Crystal & Symmetry & observed & Functional & Result \\
\hline
La2Au4GeSi3 & P-4m2, No. 115 & - & DFT-r2SCAN & shear modulus G 40.6 GPa; Young's modulus (Y) 109 GPa; Poisson ratio 0.34; D_calc 10.1 g/cm^3; inverse volume compressibility 113 GPa; universal elastic anisotropy index 0.25 \\
Ta2Ru6C & Fm-3m, No. 225 & - & DFT-r2SCAN & shear modulus G 167 GPa; Young's modulus (Y) 425 GPa; Poisson ratio 0.27; D_calc 13.4 g/cm^3; inverse volume compressibility 311 GPa; universal elastic anisotropy index 0.33 \\
MnTeO4 & I41md & - & r2SCAN+U & shear modulus G 63 GPa; Young's modulus (Y) 169 GPa \\
ZnBeSe2 & I-42d, No. 122 & - & r2SCAN+rVV10 & shear modulus G 41 GPa; Young's modulus (Y) 105 GPa \\
Na2ReO3 & C2/m, No. 12 & - & DFT-r2SCAN & shear modulus G 55 GPa; Young's modulus (Y) 138 GPa \\
Y2CrO6 & I-42m & - & r2SCAN+U & shear modulus G 26 GPa; Young's modulus (Y) 73 GPa \\
Ca4CuAuN2 & Amm2, No. 38 & - & DFT-r2SCAN & shear modulus G 34.8 GPa; Young's modulus (Y) 87.4 GPa; Poisson ratio 0.26; D_calc 4.81 g/cm^3; inverse volume compressibility 59.5 GPa; universal elastic anisotropy index 0.16 \\
Mg2NiIr3Sn4 & P-4m2, No. 115 & - & DFT-r2SCAN & shear modulus G 17.0 GPa; Young's modulus (Y) 48.5 GPa; Poisson ratio 0.43; D_calc 9.67 g/cm^3; inverse volume compressibility 112 GPa; universal elastic anisotropy index 2.3 \\
Na2Pd3P3 & Immm, No. 71 & - & DFT-r2SCAN & shear modulus G 27 GPa; Young's modulus (Y) 75 GPa \\
ordered In0.25Al0.75N & Cm, No. 8 & - & DFT-r2SCAN & shear modulus G 103 GPa; Young's modulus (Y) 261 GPa; Poisson ratio 0.27; D_calc 4.50 g/cm^3; inverse volume compressibility 189 GPa; universal elastic anisotropy index 0.07 \\
niobium mononitride & P-62m, No. 189 & NbN (hexagonal epsilon-NbN, P63/mmc): shear modulus = 200.5 GPa (ceramic, 300 K, ultrasonic interferometry), Poisson's ratio = 0.272 (ceramic, 300 K, ultrasonic interferometry), bulk modulus = 360 GPa (powder, synchrotron XRD in diamond-anvil cell); NbN (hexagonal): Young's modulus = 480 GPa, density = 8.43 g/cm³ & DFT-r2SCAN & shear modulus G 177 GPa; Young's modulus (Y) 444 GPa; Poisson ratio 0.25; D_calc 7.75 g/cm^3; inverse volume compressibility 300 GPa; universal elastic anisotropy index 0.12 \\
ZrCo2Si2 & I4/mmm, No. 139 & - & DFT-r2SCAN & shear modulus G 125 GPa; Young's modulus (Y) 310 GPa; Poisson ratio 0.24; D_calc 6.63 g/cm^3; inverse volume compressibility 200 GPa; universal elastic anisotropy index 0.06 \\
NaY(SeO3)2 & Pna2_1, No. 33 & density = 4.132 g/cm³ (single crystal, calculated from X-ray cell, X-ray diffraction) & DFT-r2SCAN & shear modulus G 23.4 GPa; Young's modulus (Y) 58.6 GPa; Poisson ratio 0.25; D_calc 4.13 g/cm^3; inverse volume compressibility 38.1 GPa; universal elastic anisotropy index 1.1 \\
Tb4GaS3 & Pm-3m, No. 221 & - & DFT-r2SCAN & shear modulus G 57 GPa; Young's modulus (Y) 142 GPa \\
La5AgIn4 & P4/mmm & - & DFT-r2SCAN & shear modulus G 22.1 GPa; Young's modulus (Y) 57.9 GPa; Poisson ratio 0.31; D_calc 6.92 g/cm^3; inverse volume compressibility 49.8 GPa; universal elastic anisotropy index 1.8 \\
Fe2NbV3(PO4)6 & P1, No. 1 & - & r2SCAN+U & shear modulus G 54.9 GPa; Young's modulus (Y) 145 GPa; Poisson ratio 0.32; D_calc 3.45 g/cm^3; inverse volume compressibility 135 GPa; universal elastic anisotropy index 0.16 \\
Y5Hf3N8 & R-3m, No. 166 & - & DFT-r2SCAN & shear modulus G 154 GPa; Young's modulus (Y) 371 GPa \\
Sc4CuAg2Al & R-3m & - & DFT-r2SCAN & shear modulus G 36.4 GPa; Young's modulus (Y) 96.1 GPa; Poisson ratio 0.32; D_calc 5.27 g/cm^3; inverse volume compressibility 88.7 GPa; universal elastic anisotropy index 1.3 \\
alpha-gallia & - & Ga2O3 (C2/m): shear modulus = 79.9 GPa (single crystal, resonant ultrasound spectroscopy); Ga2O3 (R-3c): Young's modulus = 283.4 GPa (film, (0001) face, nanoindentation) & r2SCAN+U & shear modulus G 104 GPa; Young's modulus (Y) 271 GPa \\
Ag4SeF3 & I4/mmm, No. 139 & - & DFT-r2SCAN & shear modulus G 7.5 GPa; Young's modulus (Y) 21.8 GPa; Poisson ratio 0.45; D_calc 7.29 g/cm^3; inverse volume compressibility 78.6 GPa; universal elastic anisotropy index 16 \\
Mn3PtS6 & C2/m, No. 12 & - & DFT-r2SCAN & shear modulus G 27 GPa; Young's modulus (Y) 69 GPa \\
Rb2NiBr5 & I4mm, No. 107 & - & r2SCAN+U+rVV10 & shear modulus G 5.4 GPa; Young's modulus (Y) 14.8 GPa; Poisson ratio 0.35; D_calc 3.96 g/cm^3; inverse volume compressibility 16.9 GPa; universal elastic anisotropy index 0.68 \\
CdMn2I6 & P-31m, No. 162 & - & r2SCAN+U+rVV10 & shear modulus G 10 GPa; Young's modulus (Y) 26 GPa \\
Mn2WO6 & Cm, No. 8 & - & r2SCAN+U & shear modulus G 37 GPa; Young's modulus (Y) 95 GPa \\